arsenic triselenide (P-3m1, no. 164)
functional: hybrid DFT (HSE06)
computed energy gap: 0.89 eV
measured: As2Se3 (P21/c): band gap 1.99 eV (single crystal, 10 K, electroabsorption)

Ca3Sn5 (Cmcm)
functional: HISS
computed energy gap: 0.00 eV

Ga4PAs2Sb (Pmm2, no. 25), using the Al4PAs2Sb cell parameters
functional: MS1
computed energy gap: 0.36 eV

Sr4Zr3TiO12 (P-1, no. 2)
functional: DD-r2SCANH with spin-orbit coupling
computed energy gap: 5.08 eV

zirconium(IV) nitride (Pnma, no. 62)
functional: DFT (r2SCAN)
computed energy gap: 1.42 eV
measured: band gap 1.8 eV (optical absorption)

RbPbSbCl6 (P312, no. 149), external pressure of 1.5 GPa
functional: MVS
computed energy gap: 3.51 eV

Th4AlGe (I422, no. 97)
functional: r2SCAN+rVV10
computed energy gap: 0.00 eV

antiferroelectric sodium cyanide
functional: hybrid DFT (HSE06)
computed energy gap: 6.85 eV

RbCuNb3Cl9 (P-1, no. 2)
functional: DFT (r2SCAN)
computed energy gap: 1.14 eV

Pb2Sn2SeSTe2 (Pm, no. 6)
functional: PBE0-1/3+SOC
remark: doubtful: the cells may differ in a second way, such as a distortion that only some of them made, so their differences needn't come from the stated change
computed energy gap: 1.72 eV

HgMnSe2 (P3m1, no. 156)
functional: hybrid DFT (HSE06)
computed energy gap: 0.08 eV

In4AlP3As2 (Imm2)
functional: GW (G0W0 from HSE06)
computed energy gap: 1.56 eV

SrLa3Mn3CrO12 (R3, no. 146)
functional: hybrid DFT (HSE06)
computed energy gap: 0.92 eV

CrMoFe (Cmmm, no. 65)
functional: r2SCAN+SOC
remark: doubtful
computed energy gap: 0.00 eV

HgZn2S3 (Fdd2, no. 43)
functional: G0W0 with spin-orbit coupling
computed energy gap: 2.26 eV

Ba5Se4Te (I4/m, no. 87), using the Sr5Se4Te cell parameters
functional: DFT-LDA
computed energy gap: 1.26 eV

CaLaAgSe2S (Cmcm, no. 63)
functional: hybrid DFT (HSE06)
computed energy gap: 2.18 eV

Ca2Au2Zn, (100)-oriented film, roughly 11 angstroms thick, using the ordered phase's crystallographic axes
functional: DFT (PBEsol)
computed energy gap: 0.00 eV

Ba15PbHf4Ti12O48 (Cm)
functional: hybrid DFT (HSE06)
computed energy gap: 4.28 eV

TaOBrCl2 (C2/m)
functional: hybrid DFT (HSE06)
computed energy gap: 3.79 eV

SnPt2MoS8 (P2/m)
functional: DFT-LDA
computed energy gap: 0.00 eV

YCd2 (P6/mmm, no. 191)
functional: r2SCAN-L
computed energy gap: 0.00 eV

KCdScCl6 (P-31c, no. 163)
functional: hybrid DFT (HSE06)
computed energy gap: 5.28 eV

SrIn2 (Imma, no. 74)
functional: DFT (r2SCAN)
computed energy gap: 0.00 eV